DFT results

DFT (r2SCAN) run on MnHfN2 (P3m1) finished: magnetization allowing for noncollinear spins = 0.00 T, net magnetization per magnetic atom after relaxation of the spin directions = 0.00 μ_B
DFT (r2SCAN) run on In6TeO12 (R-3) finished: wavenumber of the most intense infrared band = 393 cm⁻¹, intensity of the strongest infrared line = 2904 km/mol, total infrared intensity = 12885 km/mol, maximum polar-mode LO frequency ωLO = 699 cm⁻¹
DFT (r2SCAN) run on zircon-type hafnium silicate, pair made of a H interstitial defect and a vacant Hf site (H_i–Va_Hf) (remark: v_Hf–H_i(-5) may not be converged; v_Hf(-4) may not be converged) finished: pair binding energy ((Va_Hf–H_i)⁻⁵ formed from Va_Hf⁻⁴ + H_i⁻¹, isolated defects minus complex) = -0.87 eV
DFT (r2SCAN) run on Zr1.25Y3.75Si3 (P63/mcm), random alloy finished: heat of mixing = 64.4 meV per atom, regular solution parameter Ω = 0.550 eV per shared site, density = 4.76 g/cm³, relative volume deviation from Vegard's law = -0.6 %
r²SCAN+U run on MnSrF4 (I4_1/a, No. 88) finished: V/N = 15 Å³ per atom
DFT (r2SCAN) run on NiLa2Ge2 (C2/m, No. 12) finished: electric field gradient (EFG) Vzz at nickel nuclei = 6.46 ×10²¹ V/m², ηQ(Ni) = 0.11, Ni quadrupolar coupling magnitude = 25.3 MHz, highest Ni NQR frequency = 12.7 MHz
hybrid DFT (HSE06) run on ordered Hg0.5Zn0.5Te (P-4m2, No. 115), Hg-site Nd (Nd_Hg) (remark: 4f levels left out) finished: E(+1/0) - E_VBM = 0.97 eV, E_CBM - E(+1/0) = 0.00 eV
DFT (r2SCAN) run on orthorhombic barium metaniobate (C222_1, No. 20) finished: V/N = 14 Å³ per atom [measured: volume = 13.76 Å³/atom (diffraction)]
GAM run on Ca2Zn3Ga4Si (P-4m2), neutral Ga-on-Zn antisite (4-fold site), 30-atom cell finished: density of states within about 0.4 eV of the Fermi energy = 0.261 states/eV per atom
hybrid DFT (HSE06) run on IrNaS2 (P-3m1, No. 164), (11-20) face, t_film = 3.6 Å (remark: doubtful) finished: work function φ = 4.8 eV
DFT (r2SCAN) run on V3Cu5TlO13 (P-1, No. 2) finished: electron effective mass m* along a direction tilted 13° from the reciprocal axis a* = 29 m_0
DFT (r2SCAN) run on Nb4TaSi3 (I4/mcm, No. 140) finished: ε2^inter(0.5 eV) = 77, ε2^inter(0.75 eV) = 53, ε2^inter(1 eV) = 41, ε2^inter(1.25 eV) = 32, ε2^inter(1.5 eV) = 30, ε2^inter(2 eV) = 23
DFT (r2SCAN) run on PtNi3Cr (C2/m, No. 12) finished: density of states at the Fermi energy = 0.97 per eV per atom
DFT (r2SCAN) run on tetrataenite (NiFe), absolute temperature 600 K (remark: metallic, and in good metals electrons carry most of the heat; by PBEsol, their part is 270 W/(m K) at 300 K; the lattice part leaves out scattering by electrons, so may be too high) finished: κ_lat = 18 W/mK, lattice thermal conductivity without isotope scattering = 19 W/mK, lattice thermal conductivity at a grain size of 100 nm = 16 W/mK, phonon thermal diffusivity = 5.0 mm²/s, CV per unit volume = 3.63 MJ/(m³ K), Cv-weighted anharmonic phonon linewidth as % of frequency = 1.3
DFT (r2SCAN) run on Ba3Sb2O8 (R-3m, No. 166) finished: m* of holes parallel to the (001) plane = 6.0 m_0, hole mass parallel to the c-axis = 1.1 m_0
DFT (r2SCAN) run on SrY3S4 (Cmmm) finished: (ρλ)_max (worst transport axis) = 16.9 ×10⁻¹⁶ Ω m²